First-principles data

PBEsol gives Pb2MgSe2Te (#139) an effective mass of electrons of 0.16 m0. PBEsol predicts that intermetallic K2Pt (#225) (remark: without LO-TO splitting) has a highest optical phonon frequency at Γ of 119 1/cm. PBEsol gives AlBP2 (#156) (-1.5% uniaxial strain along [1-100]) a bulk modulus B of 112 GPa. r²SCAN predicts that CdRhF6 (R-3) (remark: the magnetic order is undecided) has a site magnetic moment (max.) of 0.58 Bohr magnetons, a net magnetization of 0.11 T and an E(lowest non-FM order) − E(FM) of 0.0 meV per magnetic atom. Measurements on unstrained ZnO (wurtzite, P63mc) find an electron mass of 0.27 m_e. GLLB-SC predicts that zincite (zinc monoxide) (-2.25% biaxial strain in the (0001) plane, other dimensions held) has an effective mass of electrons of 0.24 m0. r²SCAN predicts that half-Heusler LiMgSb has an optical permittivity ε_opt of 9.94, a lowest optical phonon frequency at Γ of 149 1/cm, a wavenumber of the highest vibrational mode at the Brillouin zone center with TO–LO splitting of 276 1/cm and an average frequency ω_avg of the polar lattice vibrations of 149 1/cm. PBEsol gives intermetallic Mg4Rh3Au (#229) a density of 8.284 g cm⁻³, a mean nearest-neighbor separation of 2.697 Å, a lattice parameter a of 6.229 Å, a mean nearest-neighbour (NN) distance of rhodium for a coordination number of 8 of 2.697 Å and a mean nearest-neighbour (NN) distance of gold for a coordination number of 8 of 2.697 Å. Experiment gives CaPtGa (Pnma) a = 7.184, b = 4.429, c = 7.595 Å (diffraction, on the paper's own axes). r²SCAN predicts that CaPtGa (Pnma) has a lattice parameter a of 7.094 Å, a b-axis lattice constant of 4.419 Å, a lattice parameter c of 7.579 Å, a density of 8.522 g cm⁻³, a mean nearest-neighbor separation of 2.722 Å and a shortest interatomic distance of 2.595 Å. r²SCAN predicts that titanium carbide (Ti7C) (#156) has a volume per atom of 15.9 Å^3/atom. PET-MAD-S 1.6+D3(BJ) (machine-learned potential) gives an ultrathin sheet of Bi2Sb4Se6Te3 (#12) (1 layer) a cleavage energy of 0.35 J/m^2. r2SCAN+rVV10 with independent particles and HSE06's gap, where absorption reaches 1 per μm gives Hg3ZrSe2Cl6 (#14) (remark: by direct transitions alone, 0.24 eV above the indirect gap) an E(α = 1 μm⁻¹) of 4.06 eV. PBEsol predicts that Mg2Zn3S4Se (#160) (+4.5% biaxial strain in the (0001) plane, other dimensions held) has a directionally averaged hole effective mass (harmonic mean) of 0.412 m0, a strain-induced change in total energy of 36.42 meV per atom and an avg. in-plane stress (+ = tension) of 5.692 GPa. r²SCAN gives calcium palladium indium germanide (Ca2Pd4InGe) (#31) a density of 7.28 g cm⁻³, a decomposition energy (negative if stable) of 45 meV per atom, a cohesive energy per atom of 4.07 eV atom⁻¹ and a density of states at the Fermi level of 0.44 per eV per atom. r²SCAN predicts that La2GaAlO6 (R-3) has a ΔEf of -3.29 eV atom⁻¹. r²SCAN predicts that KNO (#15) has a ΔEf of -0.86 eV atom⁻¹. r²SCAN predicts that Sm2MnFeO6 (P21/c) (remark: 4f levels left out) has a calculated minimum direct band gap of 0.52 eV. HSE06 predicts that Ca2SbN3 (#12) has a calculated minimum direct band gap of 2.32 eV. PBE gives cesium praseodymium telluride (Cs5Pr3Te7) (#10) a density of 4.61 g cm⁻³ and a decomposition energy (negative if stable) of 136 meV per atom. an independent-particle absorption spectrum (r2SCAN+rVV10, shifted to HSE06's gap) predicts that sodium copper sulfide (NaCuS) (#62) has a birefringence Δn at 589 nm of 0.270, an optical constant n at 589 nm of 2.70 and a calculated absorption onset relative to the band gap of 0.10 eV. PBE gives intermetallic Cs4PtTl4 (#215) a volume per atom of 55.6 Å^3/atom. r2SCAN+U fit to orders gives Ruddlesden-Popper K3Ni2F7 a magnon bandwidth from energy mapping of 58 meV, a Curie–Weiss temperature ΘCW from exchange parameters fitted to magnetic orderings of -237 K, a magnon velocity vm by energy-mapping analysis of 22.8 km/s and a mean-field Néel temperature T_N from energy mapping of 226 K. r²SCAN gives lithium zinc iodide (LiZnI5) (#3) a volume per atom of 43.8 Å^3/atom. r²SCAN predicts that intermetallic ScMg3 (#217) has a volume per atom of 23.2 Å^3/atom. PBEsol gives cadmium zinc oxide (CdZnO2) (#115) a density of 6.267 g cm⁻³, a mean nearest-neighbor separation of 2.061 Å, a lattice parameter a of 3.375 Å, a lattice parameter c of 9.758 Å and a ⟨d⟩ from the O site to its 4 NNs of 2.087 Å.